Task: estimate the r2SCAN result for La₃ZnGe₂ (Pnma).
Answer: magnetisation 0.073 T and spin polarisation at Fermi level 72 %

Task: estimate the r2SCAN result for Co₂NiPd (P4/nmm).
Answer: magnetisation 1.20 T and spin polarisation at Fermi level -63 %

Task: estimate the r²SCAN+rVV10 result for FrAuNpSe₃ (Cmcm).
Answer: magnetisation 0.19 T

Q: What does r²SCAN+U give for RbNa₂MoF₆ (Pnnm)?
A: The magnetisation is 0.22 T.

Q: What does r²SCAN+U give for TlPbCeBr₆ (P-31c)?
A: The magnetisation is 0.032 T.

Q: What does r2SCAN give for Ta3WRu2 (P4/mmm)?
A: The magnetisation is 0.037 T and the spin polarisation at Fermi level is 36 %.

Task: estimate the r²SCAN+rVV10 result for BaLaBi (I4/mmm).
Answer: magnetisation 0.082 T and spin polarisation at Fermi level 45 %

Q: What does r2SCAN give for LuFe₂ (P6₃/mmc)?
A: The magnetisation is 0.94 T and the spin polarisation at Fermi level is -63 %.
Experiment gives LuFe2 (Fd-3m) a saturation moment per atom of 0.95 μB (lower end of the range 2.85-3.00 quoted from two earlier measurements).

Task: estimate the r²SCAN+rVV10 result for Rb₂MnU₂S₆ (C2/m).
Answer: magnetisation 0.34 T and spin polarisation at Fermi level 100 %

Task: estimate the r2SCAN result for GdGeSbO6 (P312).
Answer: magnetisation 0.73 T

Q: What does r2SCAN give for HfMnFeAl (F-43m)?
A: The magnetisation is 0.79 T and the spin polarisation at Fermi level is 48 %.

Task: estimate the r2SCAN result for Eu₃PaO₆ (R-3).
Answer: magnetisation 1.37 T and spin polarisation at Fermi level 100 %

Task: estimate the r²SCAN+rVV10 result for GeV4Te8 (F-43m).
Answer: magnetisation 0.25 T and spin polarisation at Fermi level 92 %

Q: What does r2SCAN give for V4Mn3Ir (Pmmm)?
A: The magnetisation is 0.021 T and the spin polarisation at Fermi level is -21 %.

Q: What does r²SCAN+U give for BaCr(BO3)2 (P-1)?
A: The magnetisation is 0.20 T.

Task: estimate the r²SCAN+U result for Cs₂Ce₃Br₈ (P-1).
Answer: magnetisation 0.13 T